{"formula": "lead molybdenum oxide (PbMo₂O₆)", "sg": "#123", "xc": "PBEsol", "average volume per atom [Å^3/atom]": 13.0}
{"formula": "intermetallic CaNiCu₄", "sg": "#187", "xc": "r2SCAN", "mass per unit volume [g cm⁻³]": 6.81, "E_hull (compound itself excluded from the hull) [meV per atom]": -7, "atomization energy per atom [eV per atom]": 3.83, "electronic density of states at the Fermi level N(EF) [per eV per atom]": 0.34}
{"formula": "intermetallic La₂RhPd", "sg": "#38", "xc": "r2SCAN", "total magnetic moment per atom [Bohr magnetons per atom]": 0.00}
{"formula": "BaAlH2", "sg": "R-3m", "xc": "r2SCAN", "mass per unit volume [g cm⁻³]": 3.49, "E_hull (compound itself excluded from the hull) [meV per atom]": 14, "atomization energy per atom [eV per atom]": 3.07}
{"formula": "beta-LiAl", "sg": "#227", "case": "P = 20 GPa", "xc": "r2SCAN", "average volume per atom [Å^3/atom]": 12.5}
{"formula": "vanadium molybdenum oxide (VMoO₅)", "sg": "#85", "case": "two-dimensional structure, 1L nanosheet", "xc": "r2SCAN+D3(BJ)", "energy of cleavage [J m⁻²]": 0.69}
{"formula": "ruthenium nickel germanide (RuNiGe₂)", "sg": "#123", "xc": "r2SCAN", "remark": "without LO-TO splitting", "ω_max(Γ) [1/cm]": 258}
{"formula": "SF₂", "sg": "#4", "xc": "r2SCAN+D4", "total magnetic moment per atom [Bohr magnetons per atom]": 0.00}
{"formula": "Cr2S3", "sg": "Pnma", "xc": "r2SCAN", "site magnetic moment (max.) [μB]": 2.76, "spontaneous magnetization [T]": 0.00, "energy by which FM order is favored over the best competing order [meV per magnetic atom]": -10, "experimental value": "Cr2S3 (β, R-3): ordered moment 1.36 μB (for Cr, 4.2 K, Cr II site)"}
{"formula": "ZnMn2(BO3)2", "sg": "P21212", "xc": "r2SCAN", "average volume per atom [Å^3/atom]": 10.0}
{"formula": "CuAs₂O₆", "sg": "#12", "xc": "r2SCAN", "total magnetic moment per atom [Bohr magnetons per atom]": 0.00}
{"formula": "hexagonal Na₃Sb", "sg": "#194", "case": "(0001)-plane biaxial strain: +1%", "xc": "PBEsol", "hole effective mass (harmonic mean over directions) [m₀]": 0.176, "E(ε) − E(0) [meV per atom]": 0.438, "average in-plane stress (tensile positive) [GPa]": 0.562}
{"formula": "Ga₉As₇S₂Cl₂", "sg": "#31", "xc": "vdW-DF3-opt2", "mass per unit volume [g cm⁻³]": 4.46, "E_hull (compound itself excluded from the hull) [meV per atom]": 20}
{"formula": "intermetallic BaHg₂Tl₆", "sg": "#162", "xc": "r2SCAN", "mass per unit volume [g cm⁻³]": 10.71, "E_hull (compound itself excluded from the hull) [meV per atom]": 52, "atomization energy per atom [eV per atom]": 1.88, "electronic density of states at the Fermi level N(EF) [per eV per atom]": 0.51}
{"formula": "sodium lithium tungsten oxide (NaLiWO₄)", "sg": "#63", "xc": "PBE", "mass per unit volume [g cm⁻³]": 4.64, "E_hull (compound itself excluded from the hull) [meV per atom]": 21, "atomization energy per atom [eV per atom]": 5.57}
{"formula": "ordered PtSe₀.₂₅S₀.₇₅Te", "case": "two-dimensional structure", "xc": "r2SCAN", "average nearest-neighbour interatomic distance [angstrom]": 2.534, "height difference Δz between the highest and lowest atoms [angstrom]": 2.818, "lattice constant a [angstrom]": 7.580, "average nearest-neighbor distance around Se (CN = 3) [angstrom]": 2.584, "average nearest-neighbor distance around S (CN = 3) [angstrom]": 2.485}
{"formula": "ordered Cd₀.₅Zn₀.₅S₀.₅Se₀.₅", "sg": "#156", "case": "(0001)-plane biaxial strain: +2%", "xc": "PBE", "remark": "doubtful", "total (electronic + ionic) dielectric constant": 10.9}
{"formula": "barium titanium oxide (BaTiO₃)", "sg": "#20", "xc": "r2SCAN+rVV10", "formation energy [eV per atom]": -3.45, "experimental value": "BaTiO3 (P4mm): formation enthalpy -1647 kJ/mol (298 K)"}
{"formula": "Zn3CdSe4", "sg": "P-43m", "xc": "HSE06@PBE", "calculated bandgap [eV]": 2.06, "experimental value": "Zn3CdSe4 (alloy, F-43m): band gap 2.46 eV (film, 15 K, photoluminescence)"}
{"formula": "YbMn₂SbBi", "sg": "#156", "case": "uniaxial strain ∥ [0001]: +1.6%", "xc": "PBEsol", "mean lateral strain ε_lat [%]": -0.558}
{"formula": "alpha-Mn₃O₄", "case": "double counting: following, kelvin: 600", "xc": "PBEsol+DMFT at 600 K, paramagnetic", "DMFT-calculated electronic gap of the paramagnet [eV]": 2.2, "max. long-lived local moment mz (DMFT, PM phase) [μB]": 4.8, "largest instantaneous local magnetic moment along one axis from DMFT [μB]": 4.82}
{"formula": "Sb2O3", "sg": "C2/m", "xc": "r2SCAN+rVV10", "total magnetic moment per atom [Bohr magnetons per atom]": 0.00}
{"formula": "rubidium sodium lead oxide (RbNaPb₂O₃)", "sg": "#155", "case": "temperature: 300, carriers: holes, doping: 19", "xc": "derived from HSE06 and from r2SCAN's bands with HSE06's correction to the gap (with spin-orbit coupling)", "calculated Eg (with SOC) [eV]": 2.56}
{"formula": "β-WC", "xc": "PBE", "formation energy [eV per atom]": 0.30, "experimental value": "WC (simple hexagonal metal sublattice, P-6m2): formation enthalpy -41 kJ/mol (298 K)"}
{"formula": "magnesium nickel manganese oxide (Mg₅NiMnO₈)", "sg": "#71", "xc": "r2SCAN+rVV10", "formation energy [eV per atom]": -2.63}
{"formula": "intermetallic RuIn₃", "sg": "#136", "xc": "PBE", "average volume per atom [Å^3/atom]": 23.1}
{"formula": "gamma-Li₃N", "xc": "HSE06", "calculated bandgap [eV]": 4.95, "experimental value": "Li3N (P6/mmm): band gap 2.2 eV (300 K)"}
{"formula": "ordered W₀.₅Mo₀.₅Te₂", "sg": "#164", "xc": "HSE06", "calculated direct gap Eg^dir [eV]": 1.24}
{"formula": "intermetallic TiRuBe₂", "sg": "#225", "xc": "PBE", "average volume per atom [Å^3/atom]": 11.4}
{"formula": "zirconium selenide (Zr₂Se₃)", "sg": "#15", "xc": "r2SCAN", "average volume per atom [Å^3/atom]": 23.1}
{"formula": "TiSiC2", "sg": "P3m1", "xc": "PBEsol", "calculated minimum direct energy gap [eV]": 1.026}
{"formula": "Sn3Se2Te", "sg": "P-3m1", "xc": "LDA", "compression modulus [GPa]": 57}